Calculations on Mg8PbGe3 (Pm-3m) with PET-OMAD-S (machine-learned potential) yield an isotropically averaged linear thermal expansion coefficient (TEC) at 300 K of 18.11 ×10⁻⁶ K⁻¹, a Grüneisen coefficient at a temperature of 300 K of 1.459, a C_p(300 K) of 287.2 J/(mol K) and an entropy at 298.15 K of 390.5 J/(mol K).
Calculations on KI (Fm-3m) with LDA yield an isotropically averaged linear thermal expansion coefficient (TEC) at 300 K of 33.35 ×10⁻⁶ K⁻¹, a Grüneisen coefficient at a temperature of 300 K of 1.571, a C_p(300 K) of 51.42 J/(mol K) and an entropy at 298.15 K of 101.48 J/(mol K). Experiment gives it a linear thermal expansion coefficient of 40.8 10⁻⁶/K (300 K), a Grüneisen parameter of 1.45 (NaCl structure, 298 K, thermal expansion data), a heat capacity of 52.93 J/(mol K) (298 K) and a standard entropy of 106.32 J/(mol K) (298.15 K).
With GGA-PBEsol, we obtain for cubic Cu (Fm-3m, no. 225) an isotropically averaged linear thermal expansion coefficient (TEC) at 300 K of 14.11 ×10⁻⁶ K⁻¹, a Grüneisen coefficient at a temperature of 300 K of 2.028, a C_p(300 K) of 24.23 J/(mol K) and an entropy at 298.15 K of 31.26 J/(mol K). Experiment gives it a linear thermal expansion coefficient of 16.5 10⁻⁶/K (298 K, CRC Handbook value), a Grüneisen parameter of 2 (295 K, from tabulated expansion), a heat capacity of 5.82 cal/(mol K) and a standard entropy of 33.15 J/(mol K) (298.15 K).
Calculations on cubic PY (Fm-3m, no. 225) with PET-OMAD-S (machine-learned potential) yield an isotropically averaged linear thermal expansion coefficient (TEC) at 300 K of 10.52 ×10⁻⁶ K⁻¹, a Grüneisen coefficient at a temperature of 300 K of 1.689, a C_p(300 K) of 46.42 J/(mol K) and an entropy at 298.15 K of 56.42 J/(mol K).
Calculations on fluorite-type Cl2Sr with LDA yield an isotropically averaged linear thermal expansion coefficient (TEC) at 300 K of 19.55 ×10⁻⁶ K⁻¹, a Grüneisen coefficient at a temperature of 300 K of 1.716, a C_p(300 K) of 73.77 J/(mol K) and an entropy at 298.15 K of 108.96 J/(mol K). Measurements on it find a linear thermal expansion coefficient of 21 10⁻⁶/K (298 K), a heat capacity of 18.07 cal/(mol K) (α, 298 K) and a standard entropy of 117.2 J/(mol K) (298 K).
With GGA-PBEsol, we obtain for cubic Pd (Fm-3m, no. 225) an isotropically averaged linear thermal expansion coefficient (TEC) at 300 K of 10.30 ×10⁻⁶ K⁻¹, a Grüneisen coefficient at a temperature of 300 K of 2.236, a C_p(300 K) of 25.58 J/(mol K) and an entropy at 298.15 K of 35.80 J/(mol K). As measured, it has a linear thermal expansion coefficient of 11.2 10⁻⁶/K, a Grüneisen parameter of 2.28, a heat capacity of 26.1 J/(mol K) (293 K) and a standard entropy of 8.9 cal/(mol K) (298 K).
With GGA-PBEsol, we obtain for Y2LuB6 (R-3m) an isotropically averaged linear thermal expansion coefficient (TEC) at 300 K of 5.976 ×10⁻⁶ K⁻¹, a Grüneisen coefficient at a temperature of 300 K of 1.229, a C_p(300 K) of 162.63 J/(mol K) and an entropy at 298.15 K of 141.57 J/(mol K).
With PET-OMAD-S (machine-learned potential), we obtain for cubic ordered K0.25Na0.75Br (Pm-3m, no. 221) an isotropically averaged linear thermal expansion coefficient (TEC) at 300 K of 44.14 ×10⁻⁶ K⁻¹, a Grüneisen coefficient at a temperature of 300 K of 1.838, a C_p(300 K) of 52.38 J/(mol K) and an entropy at 298.15 K of 92.72 J/(mol K).
With PET-OMAD-S (machine-learned potential), we obtain for cubic AuMg4Rh3 (Im-3m, no. 229) an isotropically averaged linear thermal expansion coefficient (TEC) at 300 K of 13.64 ×10⁻⁶ K⁻¹, a Grüneisen coefficient at a temperature of 300 K of 1.881, a C_p(300 K) of 187.04 J/(mol K) and an entropy at 298.15 K of 243.44 J/(mol K).
With PET-OMAD-S (machine-learned potential), we obtain for Y4SeS3 (Pm-3m) an isotropically averaged linear thermal expansion coefficient (TEC) at 300 K of 9.835 ×10⁻⁶ K⁻¹, a Grüneisen coefficient at a temperature of 300 K of 1.504, a C_p(300 K) of 187.44 J/(mol K) and an entropy at 298.15 K of 249.44 J/(mol K).
With GGA-PBEsol, we obtain for Zn4SeO3 (P-43m) an isotropically averaged linear thermal expansion coefficient (TEC) at 300 K of 6.134 ×10⁻⁶ K⁻¹, a Grüneisen coefficient at a temperature of 300 K of 0.828, a C_p(300 K) of 172.96 J/(mol K) and an entropy at 298.15 K of 213.84 J/(mol K).
Calculations on Mg2Si (Fm-3m) with GGA-PBEsol yield an isotropically averaged linear thermal expansion coefficient (TEC) at 300 K of 13.98 ×10⁻⁶ K⁻¹, a Grüneisen coefficient at a temperature of 300 K of 1.346, a C_p(300 K) of 68.55 J/(mol K) and an entropy at 298.15 K of 76.20 J/(mol K). Experimentally, Mg2Si (Fm-3m) has a linear thermal expansion coefficient of 14.8 10⁻⁶/K (CaF2 type), a Grüneisen parameter of 1.32 (high-temperature value, thermal expansion), a heat capacity of 68.43 J/(mol K) (298.15 K, calorimetry) and a standard entropy of 81.6 J/(mol K) (298 K).
With GGA-PBEsol, we obtain for CsCl-type YTl (Pm-3m) an isotropically averaged linear thermal expansion coefficient (TEC) at 300 K of 15.98 ×10⁻⁶ K⁻¹, a Grüneisen coefficient at a temperature of 300 K of 1.915, a C_p(300 K) of 51.28 J/(mol K) and an entropy at 298.15 K of 98.52 J/(mol K).
With GGA-PBEsol, we obtain for NaCl-type BrNa an isotropically averaged linear thermal expansion coefficient (TEC) at 300 K of 38.79 ×10⁻⁶ K⁻¹, a Grüneisen coefficient at a temperature of 300 K of 1.661, a C_p(300 K) of 51.36 J/(mol K) and an entropy at 298.15 K of 85.72 J/(mol K). In experiments on it, the linear thermal expansion coefficient is 42 10⁻⁶/K (rocksalt, 293 K), the Grüneisen parameter is 1.72, the heat capacity is 51.4 J/(mol K) (298.15 K, evaluated compilation) and the standard entropy is 86.82 J/(mol K) (B1, 298 K).
Calculations on monoclinic AlBa2GaH2Si2 (Cm, no. 8) with GGA-PBEsol yield an isotropically averaged linear thermal expansion coefficient (TEC) at 300 K of 12.01 ×10⁻⁶ K⁻¹, a Grüneisen coefficient at a temperature of 300 K of 1.172, a C_p(300 K) of 150.72 J/(mol K) and an entropy at 298.15 K of 202.32 J/(mol K).
With PET-OMAD-S (machine-learned potential), we obtain for B2 AlRu (Pm-3m, no. 221) (at 3 GPa) an isotropically averaged linear thermal expansion coefficient (TEC) at 300 K of 7.860 ×10⁻⁶ K⁻¹, a Grüneisen coefficient at a temperature of 300 K of 1.818, a C_p(300 K) of 44.68 J/(mol K) and an entropy at 298.15 K of 50.04 J/(mol K).
With GGA-PBEsol, we obtain for luzonite-type In0.25Ga0.75P an isotropically averaged linear thermal expansion coefficient (TEC) at 300 K of 5.045 ×10⁻⁶ K⁻¹, a Grüneisen coefficient at a temperature of 300 K of 0.700, a C_p(300 K) of 44.26 J/(mol K) and an entropy at 298.15 K of 55.70 J/(mol K).
With GGA-PBEsol, we obtain for B2 GaRu an isotropically averaged linear thermal expansion coefficient (TEC) at 300 K of 10.41 ×10⁻⁶ K⁻¹, a Grüneisen coefficient at a temperature of 300 K of 2.382, a C_p(300 K) of 49.24 J/(mol K) and an entropy at 298.15 K of 65.92 J/(mol K).
With PET-OMAD-S (machine-learned potential), we obtain for YAg (Pm-3m) an isotropically averaged linear thermal expansion coefficient (TEC) at 300 K of 16.30 ×10⁻⁶ K⁻¹, a Grüneisen coefficient at a temperature of 300 K of 1.875, a C_p(300 K) of 50.22 J/(mol K) and an entropy at 298.15 K of 91.74 J/(mol K).
Calculations on NaCl-type CaTe with LDA yield an isotropically averaged linear thermal expansion coefficient (TEC) at 300 K of 14.55 ×10⁻⁶ K⁻¹, a Grüneisen coefficient at a temperature of 300 K of 1.464, a C_p(300 K) of 49.00 J/(mol K) and an entropy at 298.15 K of 78.88 J/(mol K). As measured, CaTe (Fm-3m) has a standard entropy of 80.8 J/(mol K) (298 K).
Calculations on zinc-blende InP (F-43m, no. 216) with GGA-PBEsol yield an isotropically averaged linear thermal expansion coefficient (TEC) at 300 K of 4.497 ×10⁻⁶ K⁻¹, a Grüneisen coefficient at a temperature of 300 K of 0.609, a C_p(300 K) of 45.32 J/(mol K) and an entropy at 298.15 K of 64.54 J/(mol K). Measurements on it find a linear thermal expansion coefficient of 4.75 10⁻⁶/K (288 to 923 K), a Grüneisen parameter of 0.6 (high-temperature value, thermal expansion), a heat capacity of 45.4 J/(mol K) (sphalerite, 298.2 K) and a standard entropy of 59.8 J/(mol K) (298.15 K, evaluated compilation).
With PET-OMAD-S (machine-learned potential), we obtain for cubic Au (Fm-3m, no. 225) (at 1.5 GPa) an isotropically averaged linear thermal expansion coefficient (TEC) at 300 K of 15.99 ×10⁻⁶ K⁻¹, a Grüneisen coefficient at a temperature of 300 K of 3.328, a C_p(300 K) of 25.68 J/(mol K) and an entropy at 298.15 K of 47.73 J/(mol K). Experimentally, Au (Fm-3m) at ambient pressure has a linear thermal expansion coefficient of 14.2 10⁻⁶/K (298 K, CRC Handbook value), a Grüneisen parameter of 2.97 and a heat capacity of 25.4 J/(mol K) (bulk). Experimentally, Au (fcc, Fm-3m) at ambient pressure has a standard entropy of 47.4 J/(mol K) (298.15 K).
Calculations on rock-salt BrLi (Fm-3m, no. 225) with GGA-PBEsol yield an isotropically averaged linear thermal expansion coefficient (TEC) at 300 K of 43.51 ×10⁻⁶ K⁻¹, a Grüneisen coefficient at a temperature of 300 K of 1.917, a C_p(300 K) of 50.62 J/(mol K) and an entropy at 298.15 K of 71.86 J/(mol K). When it is measured, the linear thermal expansion coefficient is 50 10⁻⁶/K (NaCl type), the Grüneisen parameter is 1.88 (NaCl structure, 298 K, thermodynamic), the heat capacity is 11.69 cal/(mol K) (298 K) and the standard entropy is 74.27 J/(mol K) (298.15 K).
Calculations on B2 InRh with PET-OMAD-S (machine-learned potential) yield an isotropically averaged linear thermal expansion coefficient (TEC) at 300 K of 12.29 ×10⁻⁶ K⁻¹, a Grüneisen coefficient at a temperature of 300 K of 2.361, a C_p(300 K) of 49.24 J/(mol K) and an entropy at 298.15 K of 73.96 J/(mol K).